First-principles data

Sr<sub>2</sub>Ca<sub>2</sub>Pb<sub>2</sub>P<sub>2</sub>BiSb (space group Cm)
functional: optB88-vdW
volume: 33.6 Å³ per atom

rocksaline MgMoN<sub>2</sub>(0001)/hexagonal ZnO(11-20) stack
functional: r2SCAN+rVV10
work of separation: 2.08 J/m²
shortest distance across: 1.93 Å

Sr2MnGaTe5 (space group Cmc21)
functional: r2SCAN+rVV10
states at the Fermi level per eV per atom of its element (Sr 4d): 0.032
states at the Fermi level per eV per atom of its element (Mn 3d): 0.14
states at the Fermi level per eV per atom of its element (Ga 4s): 0.002
states at the Fermi level per eV per atom of its element (Ga 4p): 0.014
states at the Fermi level per eV per atom of its element (Te 5s): 0.005
states at the Fermi level per eV per atom of its element (Te 5p): 0.23

CaLa2Ru (space group C2/m)
functional: r2SCAN
energy above hull: 34 meV/atom
cohesive energy: 4.27 eV/atom
density: 5.39 g/cm³

ZnMg<sub>3</sub>O<sub>4</sub> (space group Cmmm)
functional: SCAN0
calculated band gap: 6.50 eV

RhSrF<sub>5</sub> (space group P2<sub>1</sub>/c)
functional: r2SCAN
nearest neighbours (Rh–F): 1.95 Å
nearest neighbours (Sr–F): 2.45 Å

TiO<sub>2</sub> (space group Pna2<sub>1</sub>), +2% [010] uniaxial strain
functional: Buckingham (force field)
volume: 25.5 Å³ per atom
lab value: unstrained TiO2 (P42/mnm): volume = 10.41 Å³/atom (diffraction)

MgGaVO₄ (space group Imma, no. 74)
functional: r2SCAN+U
energy of formation: -2.60 eV per atom

HfAgNiAl (space group P63mc), on the lattice of HfPdNiAl
functional: HSE06
density of states within about 0.2 eV of the Fermi level: 0.454 states/eV per atom

Nd<sub>5</sub>NSe<sub>4</sub> (space group P2<sub>1</sub>/m)
functional: r2SCAN
energy of formation: -1.98 eV per atom

(001)-oriented NbTiSi<sub>4</sub> surface (space group C2/m), film thickness 7.2 Å
functional: PBEsol
surface energy: 1.81 J/m²

(100)-oriented PtNaCsAs<sub>2</sub> surface (space group Cmcm), film thickness 10.2 Å
functional: AM05
surface ionization energy: 1.49 eV

FrK<sub>2</sub>YbP<sub>2</sub>O<sub>8</sub> (space group P-3m1)
functional: r2SCAN
electrons per atom (filled shells, P 3p): 1.1
band centre from the valence band top (filled shells, P 3p): -4.90 eV
electrons per atom (filled shells, O 2p): 5.1
band centre from the valence band top (filled shells, O 2p): -2.58 eV

(10-14)-oriented Al<sub>3</sub>IrHf<sub>2</sub> surface (space group R-3m)
functional: r2SCAN
surface energy: 2.14 J/m²

Y<sub>2</sub>CaSe<sub>2</sub>S<sub>2</sub> (space group P2/m)
functional: r2SCAN+rVV10 shifted to the HSE06 gap
calculated onset above band gap: 0.80 eV
onset of direct absorption at 10 per μm: 3.44 eV
direct absorption at 589 nm: 0.00 per μm
efficiency of an ideal solar cell 0.5 μm thick by direct absorption: 4.5 %

Ba2SrRhSe6 (space group Fm-3m)
functional: LAK
calculated band gap: 0.00 eV

C<sub>8</sub>H<sub>18</sub>MnN<sub>16</sub>O<sub>6</sub> (space group P-1)
functional: r2SCAN+rVV10
gap slope with pressure: -186 meV/GPa
calculated gap slope with log volume: 3.57 eV
calculated least direct gap slope with log volume: 3.37 eV
log moment slope with log volume: -0.01
hydrostatic bulk modulus: 19.2 GPa

Tb5Ru19P12 (space group P-62m), ruthenium–terbium anti-site defect pair, charge: 0
functional: r2SCAN
energy to exchange two nearby atoms: 3.13 eV

FeMn<sub>2</sub>Sr<sub>8</sub>N<sub>8</sub> (space group C2/m)
functional: r2SCAN
remark: the magnetic order is undecided
largest atomic moment: 2.49 μB
magnetisation: 0.00 T
size of the spin polarisation at Fermi level: 100 %
lead of parallel spins over the best other order: -5 meV per magnetic atom

ZrTe<sub>2</sub> (space group P6<sub>3</sub>mc)
functional: r2SCAN+rVV10
states at the Fermi level per eV per atom of its element (Zr 4d): 0.42
states at the Fermi level per eV per atom of its element (Te 5s): 0.005
states at the Fermi level per eV per atom of its element (Te 5p): 0.099

BiAgBaTe<sub>3</sub> (space group P2<sub>1</sub>/m)
functional: r2SCAN+rVV10
mean electron mass: 0.29 electron masses

CdFe<sub>3</sub>Ba<sub>2</sub>As<sub>4</sub> (space group P4/nmm), double counting: fixed, bands: r2scan, kelvin: 600
functional: r2SCAN+DMFT at 600 K with a fixed double counting, paramagnetic
paramagnet's gap by DMFT: 0.0 eV
paramagnet's largest lasting local moment along one axis by DMFT: 1.51 μB
largest instantaneous local moment along one axis by DMFT: 2.30 μB

cristobalite-type BPO<sub>4</sub> (space group I-4)
functional: HSE06
net moment: 0.00 μB per atom

Chevrel-phase PrMo₆S₈
functional: r2SCAN
electrons per atom (filled shells, Pr 5d): 1.7
electrons per atom (filled shells, Mo 4d): 5.2
band centre from the Fermi level (filled shells, Mo 4d): -2.62 eV
electrons per atom (filled shells, S 3p): 4.5
band centre from the Fermi level (filled shells, S 3p): -3.91 eV

Ag2CuMnF8 (space group I-4m2)
functional: r2SCAN+U
volume: 13.3 Å³ per atom

Al<sub>3</sub>Ag<sub>2</sub>IrZr<sub>2</sub>Hf (space group Amm2)
functional: r2SCAN
bulk modulus: 136 GPa

ThAc<sub>2</sub>LaP<sub>4</sub> (space group P2/m)
functional: r2SCAN+rVV10
unscreened plasma energy of free electrons: 3.40 eV
least unscreened plasma energy over polarisations: 3.33 eV
lowest plasmon: 1.04 eV
width of clear window above plasmon: 0.38 eV
sunlight absorbed by an opaque piece: 66 %
daylight through a 10 nm film: 48 %

Ba<sub>3</sub>GeO<sub>5</sub> (space group I4/mcm), conduction electrons
functional: r2SCAN+SOC
highest power factor over relaxation time (with a coefficient of at least 100 microvolt per K, 300 K): 14 ×10¹⁰ W/(m K² s)

Ni<sub>10</sub>CaSr (space group Pmmm)
functional: r2SCAN+SOC
orbital moments (spins along a, Sr): -0.002 μB
orbital moments (spins along a, Ca): -0.002 μB
orbital moments (spins along c, Sr): -0.001 μB
orbital moments (spins along c, Ca): -0.001 μB

BaSrZnP2 (space group Cmc21)
functional: r2SCAN+SOC
remark: The undoped crystal's own electrons and holes change the coefficient by 10 μV/K or more up to 10¹⁸ per cm³ at 900 K, and the second set's often at heavier doping and lower temperature too. Those values hang on the gap, and on giving electrons and holes the same relaxation time. r2SCAN usually makes a gap too narrow. HSE06 gives these bands a gap of 1.28 eV
undoped carriers of each sign (600 K): 4.3e+15 per cm³
undoped carriers of each sign (900 K): 1.9e+17 per cm³

AgBS<sub>2</sub> (space group C2/c)
functional: r2SCAN+rVV10 shifted to the HSE06 gap
refractive index at long wavelengths: 2.41
electronic permittivity: 5.80
refractive index at 589 nm: 2.54
birefringence at long wavelengths: 0.176
birefringence at 589 nm: 0.194
onset of direct absorption at 1 per μm: 2.82 eV

GaHgTeI, Cd on the Ga site in a sheet, 1/9 substitution
functional: HISS
calculated widest gap near the Fermi level: 1.381 eV
calculated gap between filled and empty levels: 0.784 eV
net spin moment of the cell: 1 μB
largest spin moment on one atom: 0.189 μB